[r2SCAN+rVV10] Rb3Y3ThTe8 [R-3m]: volume = 39.3 Å3/atom
[r2SCAN+rVV10] PbC10N2H8Br2 [C2/m]: volume = 13.3 Å3/atom; vs experiment: volume = 13.91 Å³/atom (293 K, diffraction)
[PBEsol] Nb2AlGa [F222]: volume = 16.4 Å3/atom
[PET-MAD-S 1.6 (machine-learned potential)] SrLaCuIn [F-43m]: volume = 28.5 Å3/atom
[r2SCAN+rVV10] C7H3NO4Zn [Pna2_1]: volume = 10.8 Å3/atom
[optB88-vdW] YbTe [Fm-3m]: volume = 30.9 Å3/atom; vs experiment: volume = 32.31 Å³/atom (diffraction)
[r2SCAN+U] KSrFeF6 [P312]: volume = 16.5 Å3/atom
[HSE06] CaGe4O4 [I4_1/amd]: volume = 23.4 Å3/atom
[HSE06] Ti(CO3)2 [P2_1/c]: volume = 12.4 Å3/atom
[HSE06] Na3TeO3F3 [R3]: volume = 13.6 Å3/atom
[vdW-DF2] UO2Br [Cmcm], +1.6% strain applied along the [100] axis: volume = 22.7 Å3/atom; vs experiment: unstrained UO2Br (Cmcm): volume = 20.63 Å³/atom (diffraction)
[r2SCAN+rVV10] Ba5Sb2O2 [C2/m]: volume = 33.5 Å3/atom
[r2SCAN] KOsSbO6 [Imma]: volume = 14.7 Å3/atom
[PET-OMat-S (machine-learned potential)] Rh3Ni3Ru2Al8 [P4mm]: volume = 13.0 Å3/atom
[r2SCAN+rVV10] K4Y3NpSe8 [R-3m]: volume = 29.0 Å3/atom
[r2SCAN] Pt12Sn3Bi [P4/mmm]: volume = 16.6 Å3/atom